Simulation summary

[DFT (PBEsol)] Cs1 F6 Hg1 Sc1 (#149): volume = 20.7 Å³ per atom
[MS-PBEl] Fe2 Ga1 Ni1 (#216): volume = 11.6 Å³ per atom [lab value: Fe2 Ga1 Ni1 (Fm-3m): volume = 12.07 Å³/atom (diffraction)]
[r2SCAN meta-GGA] Au3 Mn2 Pd7 (#69): volume = 15.6 Å³ per atom
[r2SCAN meta-GGA] N3 Sc4 Si3 Ti2 (#15): volume = 14.1 Å³ per atom
[DFT-LDA] open-framework Si (Si24) (Cmcm): volume = 21.1 Å³ per atom [lab value: Si (Fd-3m): volume = 20.02 Å³/atom (298 K, diffraction)]
[r2SCAN meta-GGA] Bi1 Si3 Zr5 (#193): volume = 19.9 Å³ per atom
[PET-OMat-S (machine-learned potential)] Ag1 Cu1 Sn1 (#166): volume = 19.8 Å³ per atom
[HSE06 hybrid DFT] Al1 C2 Cs1 O6 (#148): volume = 13.2 Å³ per atom
[r2SCAN+rVV10] Cs1 Ga1 In5 Pt3 (#166): volume = 25.9 Å³ per atom
[r2SCAN+rVV10] ErCo(CN)6·4H2O (#63): volume = 11.5 Å³ per atom [lab value: volume = 11.86 Å³/atom (100 K, diffraction)]
[r2SCAN+rVV10] S1 Sc2 Te2 (#166): volume = 26.2 Å³ per atom
[DFT-LDA] Mo4 N3 Ti1 (#66): volume = 11.0 Å³ per atom
[r2SCAN meta-GGA] Co1 Tc2 Ti1 V2 (#51): volume = 13.5 Å³ per atom
[MACE-MPA-0 (machine-learned potential)] S3 Y2 (#70): volume = 26.5 Å³ per atom [lab value: S3 Y2 (P21/m): volume = 23.57 Å³/atom (293 K, diffraction)]
[r2SCAN meta-GGA] Fe2 Ni6 V1 (#12): volume = 11.1 Å³ per atom
[r2SCAN meta-GGA] pyrite-type PdF2: volume = 12.5 Å³ per atom [lab value: PdF2 (P42/mnm): volume = 13.87 Å³/atom (diffraction)]
[r2SCAN meta-GGA] β-V2N (P-31m): volume = 10.3 Å³ per atom
[HSE06 hybrid DFT] Nb (#70), P = 9 GPa: volume = 17.3 Å³ per atom [lab value: Nb (Im-3m) at ambient pressure: volume = 18.56 Å³/atom (diffraction)]
[r2SCAN meta-GGA] Mo3 N1 Zn2 (#213): volume = 12.9 Å³ per atom
[MS1] Ca1 Ga1 Ni2 (#166): volume = 17.9 Å³ per atom
[SevenNet-l3i5+D3(BJ) (machine-learned potential)] ordered CaCu2Se0.5S1.5 (#8): volume = 17.1 Å³ per atom
[HSEsol] As2 Au1 P1 Si2 (#36): volume = 20.4 Å³ per atom
[DFT (PBEsol)] ordered Ba0.5Ca0.5TiO3 (#38), (010)-plane biaxial strain: +1.5%: volume = 12.3 Å³ per atom
[PET-OMat-S (machine-learned potential)] Cu6TaVS8 (P-4m2): volume = 20.5 Å³ per atom
[PET-OMat-S (machine-learned potential)] Ca3 La2 (#166), P = 4 GPa: volume = 34.3 Å³ per atom
[r2SCAN meta-GGA] Ni1 S3 Sn1 Ti1 (#11): volume = 19.0 Å³ per atom
[r2SCAN meta-GGA] B2 Mg2 Rh5 Sb1 (#127): volume = 13.5 Å³ per atom
[MACE-MPA-0 (machine-learned potential)] Fe1 Pt2 Zn1 (#123), (001)-plane biaxial strain: +1.2%: volume = 14.5 Å³ per atom
[revTPSS] Au1 Cd1 Cs1 S2 (#67): volume = 28.1 Å³ per atom [lab value: volume = 27.93 Å³/atom (diffraction)]
[r2SCAN meta-GGA] H6 Hg1 K2 Zn2 (#2): volume = 18.8 Å³ per atom
[PET-MAD-S 1.6 (machine-learned potential)] Ag2 Cl6 Hf1 (#148): volume = 25.3 Å³ per atom
[MACE-MPA-0+D3(BJ) (machine-learned potential)] O3 Si1 Zn1 (#161): volume = 8.6 Å³ per atom [lab value: O3 Si1 Zn1 (C2/c): volume = 11.05 Å³/atom (diffraction)]